DFT results

| formula | space group | case | method | remark | cell volume per atom [Å^3/atom] | measured |
|---|---|---|---|---|---|---|
| Ti$_3$Mn | No. 63 | - | r²SCAN | - | 16 | - |
| Ba$_4$Tl$_3$InBi$_4$ | No. 8 | - | MACE-MPA-0+D3(BJ) (machine-learned potential) | - | 39 | - |
| V4Mn3 | R-3m | - | PBEsol | - | 12 | - |
| ordered Mg$_{0.5}$Cd$_{0.5}$Te | No. 156 | - | r2SCAN+rVV10 | - | 34 | - |
| Pb$_2$FeTaO$_6$ | No. 25 | +2% [001] uniaxial strain | r²SCAN | not the ground state | 13 | - |
| Y2Cr3O12 | Fddd | - | r²SCAN | - | 14 | - |
| CsCu2NbTe4 | Pna21 | - | r2SCAN+rVV10 | - | 32 | - |
| Mg2SeS | P4/mmm | - | AM05 | - | 19 | - |
| Rb$_2$TlCeSe$_4$ | No. 10 | - | r2SCAN+rVV10 | - | 32 | - |
| CrRuTcO$_6$ | No. 146 | - | r2SCAN+U | - | 11 | - |
| Rb3CoH6 | Fm-3m | - | PBEsol | - | 15 | - |
| C$_{18}$H$_{15}$ClN$_2$ | No. 2 | - | r2SCAN+rVV10 | - | 10 | - |
| C16H13AuCl4N2 | Pc | - | r2SCAN+rVV10 | - | 12 | - |
| SrPbV$_2$O$_8$ | No. 15 | - | r2SCAN+U | - | 16 | - |
| Zn$_8$In$_8$SbP$_7$S$_8$ | No. 1 | - | HSE06 | - | 24 | - |
| Cd$_2$Sn$_2$BiAs$_3$ | No. 5 | - | PET-MAD-S 1.6 (machine-learned potential) | - | 30 | - |
| Y$_3$GaAl$_2$N$_6$ | No. 156 | - | r2SCAN+SOC | - | 14 | - |
| BeAs$_2$ | No. 15 | at 12 GPa | TM | - | 16 | - |
| Hf$_6$PdBi$_2$ | No. 189 | - | r²SCAN | - | 22 | - |
| Ir2O3 | R-3c | - | r²SCAN | - | 11 | - |
| VGaSi$_2$ | No. 129 | - | r²SCAN | - | 14 | - |
| ordered Ga$_{0.5}$Al$_{0.5}$P$_{0.5}$As$_{0.5}$ | No. 156 | - | MS2 | - | 22 | - |
| Co$_3$(C$_2$O$_4$)(SeO$_3$)$_2$ | No. 12 | - | r2SCAN+U | - | 12 | - |
| ilmenite-type ZnSiO3 | R-3 | -2.25% uniaxial strain along [1-100] | MACE-MPA-0 (machine-learned potential) | - | 9 | unstrained ZnSiO3 (C2/c): volume = 11.05 Å³/atom (diffraction) |